Calculated properties

crystal, symmetry, case, experimental value, method, remark, result
cubic zinc sulfide, -, -, "band gap = 3.8 eV (sphalerite, p-type)", GW (G0W0 from HSE06), -, calculated band-gap energy 3.82 eV
Ge2S14Y6Zn, No. 143, -, -, r2SCAN + spin-orbit coupling, -, band gap Eg including spin-orbit coupling (r2SCAN) 2.41 eV
BiC2GeHf4, No. 187, -, -, r²SCAN, -, volume-specific absorption cross-section σ_abs/V of a small sphere in H₂O (400–700 nm) 17 μm²/μm³; volume-specific absorption cross-section σ_abs/V of a small sphere in H₂O (700–1350 nm) 5.7 μm²/μm³
Y14ScIn, P4/mmm, "(100) surface, ending in Y0.5In0.5 (out of Y3In) over 4 Y", -, r²SCAN, -, work function Φ 3.20 eV
AgF5Pt, No. 15, -, -, HSE, -, high-frequency dielectric constant 2.87; optical refractive index 1.69; optical birefringence 0.108; below-gap reflectance 0.066; optical polarizability 10.1 Å³ per formula unit
Pb4Se3Te, No. 99, -, -, r²SCAN, -, me* 0.18 m₀
SbSe4Tl5, No. 12, -, -, r2SCAN+rVV10, -, c-axis hole effective mass 0.13 m₀; hole effective mass along [010] 0.38 m₀; effective mass of holes normal to the (100) plane 2.5 m₀
Al2Fe3Si3, No. 2, 600 K, -, r²SCAN, -, cubic anharmonic force as a percentage of the harmonic force at classical thermal displacements 16; 4ph percentage of the scattering rate of heat-carrying modes 7; off-diagonal contribution to lattice thermal conductivity in percent 11
Ca2In2O5, No. 46, -, -, r²SCAN, signs depend on the cell's orientation, electronic contribution to the electro-optic coefficient r33 -0.37 pm/V; electronic contribution to the electro-optic coefficient r51 0.56 pm/V; electronic contribution to the electro-optic coefficient r13 0.55 pm/V; electronic contribution to the electro-optic coefficient r42 0.07 pm/V; electronic contribution to the electro-optic coefficient r23 0.07 pm/V
BaTe3 (100) [P-42_1m] covered by TiN (100) [Fm-3m], -, -, -, r2SCAN+rVV10 with HSE06 band edges, this method failed a lab check: a barrier's change between two metals on one substrate, Schottky barrier height for electrons 0.853 eV; Schottky barrier height for holes 0.530 eV
NOPPu2, No. 156, -, -, HSE, -, calculated band-gap energy 0.11 eV
LiCrP2O7 (lithium chromium pyrophosphate), No. 5, -, -, r2SCAN+U, -, density-of-states mass of conduction electrons 6.6 m₀; electron effective density of states (Nc) at 300 K 4.3e+20 cm⁻³; spacing of the two lowest conduction bands in the spin channel of the CBM 0.02 eV; mh* 11 m₀; hole density-of-states effective mass 19 m₀; Nv at 300 K 2.1e+21 cm⁻³
In4SSe3, No. 31, -, -, r2SCAN+rVV10, -, E_exfol 11.5 meV Å⁻²; per-atom exfoliation energy 38 meV per atom; exfoliation energy from a more stable stacking 26.8 meV Å⁻²; single-layer ionization energy (IE) 5.48 eV
HgZnF6, P-1, -, -, r²SCAN, -, EFG tensor eigenvalue Vzz for Zn -7.81 ×10²¹ V/m²; Zn quadrupolar asymmetry parameter ηQ 0.21; magnitude of CQ(Zn) 23.0 MHz; frequency of the uppermost Zn NQR line 6.85 MHz
AsCr2HK2O10, No. 145, -, "volume = 15.62 Å³/atom (294 K, diffraction)", r²SCAN, -, atomic volume 15.5 A^3/atom
In3Rh2, No. 164, under 4 GPa, -, HSE, -, lowest optical phonon frequency at Γ (imaginary shown as negative) 111.2 cm-1